DFT results

| crystal | space group | system | functional | result | lab value |
|---|---|---|---|---|---|
| niobium diarsenide | C2/m, No. 12 | biaxial ε∥ = +1.2%, (001) plane | BEEF-vdW | V/N 18.9 Å3/atom | unstrained NbAs2 (C2/m): volume 18.01 Å³/atom (295 K, diffraction) |
| Hf3ZrO8 | P-1 | Al on Zr's site | r2SCAN with HSE06 band edges | charge-state transition level (0/−) referenced to the VBM 1.18 eV; charge-state transition level (0/−) under the CBM 4.33 eV | - |